* ZrTi2Co in P4/mmm, no. 123: DFT-r2SCAN spontaneous magnetization 0.17 T, spin polarization of the density of states at the Fermi level 5 %
* Sc2RhAl in P4/mmm, no. 123: DFT-r2SCAN resistivity–mean free path product along the worst axis 15.3 ×10⁻¹⁶ Ω m²
* CeIrSiH in P4/nmm: DFT-r2SCAN unsigned on-site spin magnetic moment (Ce, w/ SOC) 0.78 μB
* Ba2CaSnTe4 in P2/m: r2SCAN+rVV10 and r2SCAN frequency of the most intense IR-active phonon 96 1/cm, IIR of the strongest band 346 km/mol, total IR intensity 1874 km/mol, ωLO,max 187 1/cm
* ThNBr in P4/nmm, no. 129, biaxially strained by -1.5% in the (001) plane, cell otherwise fixed: DFT-PBEsol (remark: doubtful: it relaxed to a cell whose proportions differ from the given one's by over 8%) lowest q = 0 optical phonon frequency ν_opt (minus sign if imaginary) 88.15 1/cm
* Co5NiSn6 in Cmmm, no. 65: SOGGA11 (remark: doubtful: it includes the strain energy of another functional's geometry) formation enthalpy 0.0 eV per atom
* Cs2TlGa3F12 in R-3m, no. 166: DFT-r2SCAN effective mass of holes in the a–b plane 7.8 m₀, mh* (∥ c) 49 m₀
* amorphous Lu40Hf37Al23 oxide: r2SCAN+rVV10 (remark: a learned potential made the glass) volumetric mass density 8.247 g/cm³, Young's modulus of elasticity 132.364 GPa, average cation coordination 5.838, average bond distance 2.110 Å, per-atom formation energy -3.641 eV per atom
* Lu2Pd2Pb in P4/mbm, no. 127: DFT-r2SCAN absorption cross section per unit volume of a small sphere in water from 400 to 700 nm 17 μm²/μm³, absorption cross section per unit volume of a small sphere in water from 700 to 1350 nm 5.1 μm²/μm³
* YPd2O4 in I4_1/a, no. 88: DFT-r2SCAN rigidity modulus 66 GPa, Young's modulus of elasticity 177 GPa
* C4H10BaN8O6 in P-1: r2SCAN+rVV10 ∂Eg/∂p 30.0 meV/GPa, computed change in band gap per unit volumetric strain -0.64 eV, computed volume deformation potential of the minimum direct band gap -0.65 eV, bulk modulus under hydrostatic loading 21.2 GPa
* BaSiO3 in P2_12_12_1, no. 19, -1.2% (100) biaxial strain: DFT-r2SCAN lattice parameter a 4.622 Å, b-axis length 5.550 Å, cell length c 12.33 Å, ρ_calc 4.484 g/cm³, mean NN distance 1.814 Å, shortest bond length from Si to its first coordination sphere 1.599 Å [lab value: BaSiO3 (P212121): a = 4.585, b = 5.619, c = 12.45 Å (powder XRD, on the paper's own axes); unstrained BaSiO3 (orthorhombic, P212121): density 4.399 g/cm³ (298 K)]
* La2PdPtP2 in P-6m2: DFT-HSE06 bandgap calculated with spin–orbit coupling (SOC) 0.00 eV
* AgCuCdSiSe4 in I-4, holes: HSE06 with spin–orbit coupling Seebeck coefficient S at T = 900 K and doping concentration 1e+18 cm⁻³ 740 μV K⁻¹, Seebeck coefficient S at T = 900 K and doping concentration 1e+19 cm⁻³ 543 μV K⁻¹, Seebeck coefficient S at T = 900 K and doping concentration 1e+20 cm⁻³ 349 μV K⁻¹, Seebeck coefficient S at T = 900 K and doping concentration 1e+21 cm⁻³ 177 μV K⁻¹
* Zn2Sn in Cmcm, no. 63: DFT-r2SCAN average Bader volume per Zn atom 15.9 Å³, average Bader volume per Sn atom 24.2 Å³
* Ba3ZnPtO6 in R-3c, no. 167, substitutional potassium on the barium site: r2SCAN with HSE06 band edges (remark: further charges may be stable) luminescence band width at 300 K for capture of an electron by the defect with charge 0 0.50 eV